Simulation summary

## tetragonal Ni9InAl2 in P4/mmm, #123
r²SCAN results
aluminum 3p occupation number per atom: 2.4
E_F-referenced center of mass of the occupied Al 3p partial DOS: -4.32 eV

## tetragonal SrNiCuP2(116) surface in I-4m2, #119, NSP calculation
r²SCAN results
remark: perhaps lowered by a distortion
surface energy γ: 0.73 J/m²

## CuAuF5 in C2/c
r2SCAN+rVV10 shifted to the HSE06 gap results
direct absorption onset at α = 1 μm⁻¹: 3.98 eV
theoretical onset–gap separation (E_onset − E_gap): 0.06 eV
direct absorption onset at α = 10 μm⁻¹: 4.06 eV
linear absorption coefficient (direct transitions, 589 nm): 0.00 per μm
photovoltaic efficiency limit of a 0.5 μm film from direct optical transitions: 0.0 %

## α-Al2O3 in R-3c, Ge on Al's site next to Hf on Al's site
HSE results
remark: some electrons of Ge_Al–Hf_Al(-4) may be the host's own; Ge_Al–Hf_Al(-4) may not be converged; the host may rearrange around Ge_Al–Hf_Al(-4); shallow levels aren't counted
lowest stable charge state q_min: -4 e

## monoclinic Pr3Si2S8Br in C2/c, #15
HSE results
remark: 4f levels left out
theoretical direct band gap: 3.70 eV

## Ta3Nb3Rh2 in Pmm2
r²SCAN results
mean atomic volume: 17.0 A^3/atom

## Zr3Co2Al5 in P4/mbm
r²SCAN results
AFM ordering temperature (T_N): 24 K
mean-field estimate of the ordering temperature: 30 K
Curie–Weiss θ: 8.1 K
energy width of the spin-wave spectrum: 118 meV

## ScPdGe in Pnma
r²SCAN results
Pd quadrupolar coupling constant C_Q (absolute value): 48.1 MHz
frequency of the uppermost Pd NQR line: 13.2 MHz
principal component of the electric field gradient at the germanium site: 4.28 ×10²¹ V/m²
EFG asymmetry parameter η at the Ge site: 0.60
Ge quadrupolar coupling constant C_Q (absolute value): 20.3 MHz
frequency of the uppermost Ge NQR line: 3.28 MHz

## rhombohedral Ga7Te10(01-12) on top of orthorhombic SrZrO3(001)
r2SCAN+rVV10 results
separation work: 0.72 J/m²
shortest film–substrate distance: 1.86 angstrom
interface dipole (ID): 1.26 eV

## RuFeSi in Cmcm, (100) surface, 5.7 Å film
SevenNet-l3i5 (machine-learned potential) results
surface energy γ: 2.14 J/m²

## orthorhombic Pd2B(110) on top of hexagonal SrIn2P2(0001)
r2SCAN+rVV10 results
remark: this method failed a lab check: work of separation
separation work: 2.35 J/m²

## monoclinic Cs2TlInCl4 in P2/m, #10
r2SCAN+rVV10 results
centroid of the occupied In 5s PDOS (E_VBM = 0): -2.02 eV
indium 5p occupation number per atom: 0.7
chlorine 3p occupation number per atom: 5.6
centroid of the occupied Cl 3p PDOS (E_VBM = 0): -2.17 eV

## trigonal Sr3HfTi2O9 in P-3m1, #164
r²SCAN results
pressure coefficient of the band gap dE_g/dP: 14.7 meV/GPa
theoretical hydrostatic deformation potential of the gap (dE_g/dlnV): -2.68 eV
theoretical volume deformation potential of the minimum direct band gap: -3.03 eV
bulk modulus B: 182 GPa

## tetragonal ordered Mg0.25Cd0.25Hg0.5Se in I-42m, #121, ε = +1.6% along [100], all other strain components zero
GGA-PBEsol results
lowest optical phonon frequency at Γ (imaginary shown as negative): 24.40 cm^-1

## orthorhombic FeCm3O6 in Cmc2_1, #36
r2SCAN+U results
magnitude of the Fe spin magnetic moment with spin-orbit coupling: 3.70 μ_B
Cm spin moment magnitude (with SOC): 6.14 μ_B

## monoclinic Sr(SCN)2 in C2/c, #15, S(N)
HSE results
E(+1/0) - E_VBM: 2.34 eV
E_CBM - E(+1/0): 2.67 eV
E(0/−1) - E_VBM: 3.31 eV
E_CBM - E(0/−1): 1.70 eV
E(−1/−2) - E_VBM: 3.44 eV
E_CBM - E(−1/−2): 1.57 eV

## Ge2Bi2Te3Se3 in Cm
LDA results
bulk modulus: 27 GPa

## hexagonal HfZr2 in P-62m, #189
r²SCAN results
shear modulus G: 47.6 GPa
modulus of elasticity: 123 GPa
Poisson's ratio: 0.30
mass per unit volume: 8.64 g/cm3
bulk modulus B: 100 GPa
universal anisotropy: 0.06

## orthorhombic TiMoPt2 in Pmma, #51
r²SCAN results
mass per unit volume: 14.53 g/cm3
energy relative to competing phases: 51 meV/atom
energy of cohesion: 6.11 eV/atom
DOS at the Fermi level: 0.53 per eV per atom

## Mg2CdZnSe3S in Cm
vdW-DF3-opt1 results
mixing enthalpy with respect to Cm Mg2CdZnSe4 and Cm Mg2CdZnS4: -7.849 meV/atom

## rhombohedral YAgS2 in R3m, #160
HSE06+D3 results
remark: without LO-TO splitting
highest Γ-point phonon frequency: 352 cm^-1

## rhombohedral NaBa3RuO6 in R-3c, #167
r²SCAN results
mass per unit volume: 5.95 g/cm3
energy relative to competing phases: -75 meV/atom
energy of cohesion: 5.13 eV/atom

## monoclinic Sc3Ru2Zn4 in C2/m, #12
r²SCAN results
average first-shell bond length around the Sc site: 2.933 angstrom

## tetragonal Li3CuO3 in P4_2/mnm, #136
r²SCAN results
B/G ratio: 2.29
longitudinal speed of sound: 6.43 km s⁻¹
transverse elastic wave velocity v_t: 3.38 km s⁻¹
Debye velocity: 3.78 km s⁻¹
Θ_D: 530 K
minimum lattice thermal conductivity κ_min: 1.6 W m-1 K-1

## Ba3NiTe4 in Cmcm
r²SCAN results
formation energy per atom: -1.60 eV/atom

## Mn2FeGe in F-43m
r²SCAN results
manganese 3d occupation number per atom: 5.8
E_F-referenced center of mass of the occupied Mn 3d partial DOS: -2.65 eV
iron 3d occupation number per atom: 6.9
E_F-referenced center of mass of the occupied Fe 3d partial DOS: -2.23 eV
germanium 4s occupation number per atom: 1.5
E_F-referenced center of mass of the occupied Ge 4s partial DOS: -9.86 eV

## tetragonal Pd5Au2Ga in I4/mmm, #139
r²SCAN results
unscreened free-electron (Drude) plasma energy: 4.04 eV
smallest principal Drude plasma energy ħω_p: 3.56 eV
localized surface plasmon resonance quality factor −ε_1/ε_2 at 633 nm: 0.60
solar energy absorption of an opaque layer: 32 %
VLT (10 nm film): 24 %
spectral width of the hyperbolic regime: 0.00 eV

## LiGaO2 in Pna21
HSE results
mean atomic volume: 10.8 A^3/atom
measured: volume 10.75 Å³/atom (diffraction)

## tetragonal YHfRu2 in P4/mmm, #123
r²SCAN results
DOS at the Fermi level: 0.37 per eV per atom

## orthorhombic SnSiP3 in Pnma, #62, electrons in the conduction band
HSE06 + SOC results
thermopower at 300 K for a doping level of 1e+18 cm⁻³: 0 μV/K
thermopower at 300 K for a doping level of 1e+19 cm⁻³: 0 μV/K
thermopower at 300 K for a doping level of 1e+20 cm⁻³: 1 μV/K
thermopower at 300 K for a doping level of 1e+21 cm⁻³: 1 μV/K

## monoclinic Zr2TiPd4P4 in Pm, #6
r²SCAN results
solar energy absorption of an opaque layer: 48 %
VLT (10 nm film): 23 %
spectral width of the hyperbolic regime: 0.00 eV
mean interband ε″ (800–2500 nm): 27

## tetragonal MgPd2Bi in P4/mmm, #123
r²SCAN results
ρλ product along the least favorable axis: 14.4 ×10⁻¹⁶ Ω m²